DFT results

1. rhombohedral K₂BaMo₂O₈ (space group R-3m), holes: HSE06 + SOC (remark: The holes are so heavy that they may hop rather than move in bands, which the calculation assumes) maximum S²σ/τ at 300 K 8.8 ×10¹⁰ W/(m K² s), maximum S²σ/τ at 600 K 14 ×10¹⁰ W/(m K² s), maximum S²σ/τ at 900 K 14 ×10¹⁰ W/(m K² s)
2. tetragonal Sr₂OTe (space group P4/nmm): r2SCAN+rVV10 E_above_hull 1 meV per atom, E_coh 4.85 eV per atom, ρ_calc 4.94 g/cm^3, formation enthalpy with spin-orbit coupling -2.536 eV per atom
3. rhombohedral Y₂ScAlS₆ (space group R3): r²SCAN electron effective mass in the ab plane 1.2 m0, electron effective mass along c 1.5 m0
4. rhombohedral Na₃AuTe₂ (space group R-3c): r2SCAN+rVV10 E_above_hull 0.0 meV per atom, E_coh 2.89 eV per atom, ρ_calc 4.74 g/cm^3, formation enthalpy with spin-orbit coupling -0.839 eV per atom
5. Ba2Cu2O5 (space group Pna21): r2SCAN+U ρ_calc 5.28 g/cm^3, formation energy ΔE_cp relative to the most competing phases 40 meV per atom
6. trigonal LaYRu₂Ga₂ (space group P-3m1): r²SCAN imaginary dielectric function ε_2 (interband only) at 0.5 eV 47, imaginary dielectric function ε_2 (interband only) at 0.75 eV 39, imaginary dielectric function ε_2 (interband only) at 1 eV 33, imaginary dielectric function ε_2 (interband only) at 1.25 eV 37, imaginary dielectric function ε_2 (interband only) at 1.5 eV 35, imaginary dielectric function ε_2 (interband only) at 2 eV 24
7. monoclinic Co₅Ir₃ (space group C2/c): r2SCAN + SOC spin-only saturation magnetization μ₀M_s 1.28 T
8. orthorhombic Mg₂AsN₃ (space group Cmc2₁), oxygen atom occupying a nitrogen lattice site, 8b lattice site, (x, y, z) = (0.15, 0.19, 0.41), host decomposition phases as chemical reservoirs: r2SCAN with HSE06 band edges formation energy E_f of the defect with charge 0 for a Fermi level at the top of the valence band 2.54 eV, formation energy E_f of the defect with charge -1 for a Fermi level at the top of the valence band 5.47 eV
9. rhombohedral Mg₂NiWO₆ (space group R3): r2SCAN+U shear modulus μ 85.2 GPa, Young's modulus E 219 GPa, Poisson ratio 0.28, ρ_calc 6.17 g/cm^3, bulk modulus 169 GPa, Ranganathan–Ostoja-Starzewski anisotropy index 0.10
10. CuAlCl4 (space group P-42c), Mg on Al's site, in the growth that favours it most: r2SCAN with HSE06 band edges (remark: further charges may be stable) formation energy E_f of the defect with charge 0 for a Fermi level at the top of the valence band 0.95 eV, formation energy E_f of the defect with charge -1 for a Fermi level at the top of the valence band 2.39 eV
11. Cu2CdGe5S12 (space group I-4), (103) surface, another cut: r²SCAN (remark: may be polar) specific surface energy 0.55 J m-2
12. monoclinic TlPb₂CeBr₈ (space group P2/m): r2SCAN+U magnetic moment per atom 0.08 Bohr magnetons per atom
13. Hg(NO3)(OH) (space group P21/c), Li on Hg's site, in equilibrium with the phases into which the crystal would decompose: r2SCAN+rVV10 with HSE06 band edges defect formation energy at mid-gap 0.90 eV
14. magnesium monoxide, temperature: 300, grain: 20: GGA-PBEsol lattice thermal conductivity along the most conductive direction at 300 K from the Boltzmann transport equation with PBEsol 53.67 W/mK, orientation-averaged κ_ph at 300 K with all elements monoisotopic, from PBEsol Boltzmann transport 60.93 W/mK, PBEsol-BTE ratio of four-phonon to total scattering for heat-transporting modes at T = 300 K 11.6 %, mean free path at which the normalised cumulative κ_ph reaches 0.5 at 300 K in PBEsol BTE calculations 38.0 nm, lattice thermal conductivity along the a axis at 300 K from the Boltzmann transport equation with the PBEsol functional 53.67 W/mK, κ_L along b at 300 K (BTE, PBEsol) 53.67 W/mK [experiment: thermal conductivity = 60 W/(m K) (295 K)]
15. orthorhombic Tl₂IBr₃ (space group Ibam): r2SCAN+rVV10 shifted to the HSE06 gap calculated onset–gap separation (E_onset − E_gap) 0.25 eV, E_onset (direct absorption, α = 10/μm) 2.88 eV, absorption coefficient at 589 nm from direct transitions 0.00 per μm, ideal solar cell efficiency for a 0.5 μm thick absorber with direct absorption only 9.3 %
16. cubic NiRuAl₂ (space group Fm-3m): r²SCAN B_0 200 GPa
17. Pt5AgSi (space group P4/mmm): r²SCAN (remark: without LO-TO splitting) highest Γ-point phonon frequency 377 1/cm
18. cubic CoGaSn (space group F-43m): r²SCAN N(E_F) with SOC 0.64 per eV per atom
19. monoclinic hafnium(IV) oxide, barium–fluorine complex (Ba_Hf–F_O): PBE0 (remark: the host may rearrange around Ba_Hf–F_O(+1)) (+/−) transition level above the valence band 1.76 eV
20. monoclinic Ag₂AuSb₄ (space group C2/m), in the Ag₂AuIn₄ lattice: optB88-vdW DOS near E_F (about ±0.2 eV) 0.460 states/eV per atom
21. monoclinic CsK(NO₃)₂ (space group C2/c): r²SCAN O 2p orbital occupancy per atom 4.5, barycentre of the filled part of the O 2p band referenced to the valence band edge E_v -2.99 eV
22. cubic NiPt₂S₄ (space group Fd-3m): r²SCAN E_above_hull 43 meV per atom, E_coh 4.43 eV per atom, ρ_calc 8.14 g/cm^3, formation enthalpy with spin-orbit coupling -0.454 eV per atom
23. tetragonal Ta₂NbW₅ (space group I4/mmm): r²SCAN distance between the nearest niobium and tungsten atoms 2.77 Å, shortest W–W distance 2.77 Å, distance between the nearest tantalum and tungsten atoms 2.79 Å
24. orthorhombic ScTi₃N₄ (space group Cmmm): r²SCAN ΔE_f -2.00 eV per atom
25. Sr2Mg2P3 (space group C2/m): r2SCAN + SOC spin-orbit-induced spin splitting in the valence band 0.00 meV, k-linear spin-splitting coefficient of the valence band 0.00 eV Å, CB spin splitting 0.00 meV, linear spin-splitting coefficient of the conduction band 0.00 eV Å
26. inverse spinel cobalt ferrite (space group Imma): PBE+D3 (remark: D3 may have made this false) spin moment per Co atom 2.36 μ_B, spin moment per Fe atom 3.47 μ_B
27. Cs5Nb2S4Br9 (space group Immm): r2SCAN+rVV10 C44 11.4 GPa, C55 3.7 GPa, C66 5.9 GPa
28. Ba6Au3Br2 (space group C2/m): r²SCAN EFG V_zz (Br) -0.87 ×10²¹ V/m², η of the EFG at Br 0.04, Br quadrupolar coupling magnitude 6.48 MHz, position of the highest-frequency peak in the bromine NQR spectrum 3.24 MHz
29. Tl2PbNpF8 (space group I-4m2): r²SCAN conduction-band density-of-states effective mass 31 m0, CB effective density of states at 300 K 4.4e+21 cm^-3, separation between the lowest conduction band and the next one of the same spin 0.00 eV, absolute energy difference between the majority- and minority-spin conduction band edges 0.97 eV, effective hole mass 5.2 m0, m_dh* 3.0 m0
30. bismuth iridate pyrochlore, neutral missing oxygen atom, 8a site (0.12, 0.12, 0.12), O-rich conditions: r²SCAN unrelaxed E_form 2.79 eV, net moment change 0.0 μ_B
31. monoclinic Pd₄AgTe (space group P2₁/m): r²SCAN C_abs/V of a small sphere in water (400–700 nm) 19 μm²/μm³, C_abs/V of a small sphere in water (700–1350 nm) 5.2 μm²/μm³
32. orthorhombic Sr₃Ga₅ (space group Cmcm): r²SCAN DOS at the Fermi level 0.27 per eV per atom